Ag2TeSeS2 (space group Cc); r2SCAN and r2SCAN+rVV10 (remark: signs depend on the cell's orientation); r33 (ionic): 9.45 pm/V; r23 (ionic): 3.95 pm/V; r42 (ionic): 3.58 pm/V; r31 (ionic): -1.05 pm/V; r53 (ionic): -1.25 pm/V; r13 (ionic): 2.86 pm/V
MgIr2ZnGa2 (space group P-3m1); HSE06; lowest zone-centre optic mode frequency (negative when imaginary): 66.58 cm-1
CaI2 (space group P-3m1); GW (G0W0 from r2SCAN); computed direct gap Eg^dir: 6.65 eV; QP weight at the VBM: 0.81; CBM quasiparticle weight Z: 0.82; computed SOC-corrected band gap: 5.82 eV; computed smallest same-k valence-to-conduction gap with SOC: 6.37 eV; vs observed: band gap 6.0 eV
AgGeBO4 (space group I-4), electrons as charge carriers; HSE06 + spin-orbit coupling; Seebeck coefficient (1e+18 cm⁻³ doping, 300 K): -381 uV/K; Seebeck coefficient (1e+19 cm⁻³ doping, 300 K): -192 uV/K; Seebeck coefficient (1e+20 cm⁻³ doping, 300 K): -58 uV/K
Eu2YbAsCl3 (space group P4/mmm); r2SCAN+rVV10; magnetic moment on the europium atom: 6.81 Bohr magnetons; magnetic moment on the ytterbium atom: -0.03 Bohr magnetons; magnetic moment on the arsenic atom: -0.08 Bohr magnetons
LaY2Si4 (space group Immm); r2SCAN (remark: metallic, and in good metals electrons carry most of the heat); bulk/shear modulus ratio: 1.43; speed of longitudinal sound waves: 6.16 km s⁻¹; speed of sound (transverse waves): 3.70 km s⁻¹; average speed of sound: 4.09 km s⁻¹; θ_Debye: 437 K; minimum lattice thermal conductivity: 0.97 W/m-K
GaPt deposited on amorphous SiO2; r2SCAN with HSE06 band edges (remark: a learned potential made the glass; doubtful); Schottky barrier Φp: 4.896 eV
InRuO4 (space group P21/c); r2SCAN; In RMS displacement per axis at 0 K: 0.034 angstrom; Ru RMS displacement per axis at 0 K: 0.030 angstrom; O RMS displacement per axis at 0 K: 0.055 angstrom
VSn2 (space group P6222); SevenNet-l3i5 (machine-learned potential); ΔE relative to P6422: -1.33 meV/atom
MgCdZn2Te4 (space group Cm); r2SCAN; mean Te–neighbor distance (4 nearest neighbors): 2.735 angstrom
Y3MgNi8 (space group R3m); r2SCAN; D(EF): 0.58 per eV per atom
Na3U2VS6 (space group C2/m); r2SCAN; ΔEf: -1.65 eV per atom
Sr2IrO4 (space group I4/mmm); r2SCAN (remark: the magnetic order is undecided); largest atomic magnetic moment: 0.43 Bohr magnetons; magnetization: 0.11 T; absolute spin polarisation at the Fermi level: 66 %; min(E_non-FM) − EFM: 0.0 meV per magnetic atom; vs observed: Sr2IrO4 (I41/acd): saturation moment per atom 0.02 μB (weak ferromagnetic moment from spin canting, approximate); Sr2IrO4 (tetragonal layered perovskite, I41/acd): ordered moment 0.208 μB (single crystal, for Ir, 4 K, single-crystal neutron diffraction)
Zr4RhZn (space group P4/mmm); r2SCAN; 450 nm reflectance: 57 %; 550 nm reflectance: 60 %; 633 nm reflectance: 60 %; 650 nm reflectance: 59 %
PrICl2 (space group P21/m); r2SCAN+rVV10; hole effective mass along a: 0.90 mₑ; hole effective mass along b: 3.3 mₑ; hole effective mass perpendicular to the ab plane: 41 mₑ
Sc6WO12 (space group R-3), +1.2% biaxial strain in the (0001) plane; MS0; computed band gap: 3.56 eV
MgO (100) grown on monoclinic Ga2O3 (100); r2SCAN+rVV10 with HSE06 band edges; valence band step from Ga2O3 to MgO: 0.51 eV; conduction band step from Ga2O3 to MgO: 3.03 eV
Sc3AsS3 (space group P21/m); PET-MAD-S 1.6 (machine-learned potential) (remark: without LO-TO splitting); highest-frequency Γ mode without LO–TO splitting: 380 cm-1
ZrNbC2 (space group P4/mmm); MACE-MPA-0 (machine-learned potential); ΔEf: -0.72 eV per atom
La5Mg4Ga4 (space group I4/m); r2SCAN (remark: elastically unstable); elastic constant C11: 53.6 GPa; elastic constant C12: 54.9 GPa; elastic constant C13: 33.1 GPa; elastic constant C33: 86.7 GPa; elastic constant C44: 38.6 GPa; elastic constant C66: 34.7 GPa
YFe2GeSi (space group I4mm); HISS (remark: doubtful: it relaxed to a cell whose proportions differ from the given one's by over 8%); lowest zone-centre optic mode frequency (negative when imaginary): -148.6 cm-1
NdCuW2O8 (space group P-1); GW (G0W0 from r2SCAN) (remark: 4f levels left out); QP weight at the VBM: 0.65; CBM quasiparticle weight Z: 0.77
spinel GeSi2N4, external pressure of 2.5 GPa; HSE06+BSE; index of refraction n at a wavelength of 589 nm accounting for electron-hole attraction: 2.325
Sn4AsTe3 (space group P4/mmm); r2SCAN+rVV10; bare intraband plasma frequency ħω_p: 3.92 eV; smallest principal value of unscreened ħω_p: 2.59 eV; lowest plasmon energy ħω_pl: 15.06 eV; −ε1/ε2 at 633 nm: 0.58; total solar absorptance of an opaque surface: 31 %; luminous transmittance of a 10 nm thick film: 12 %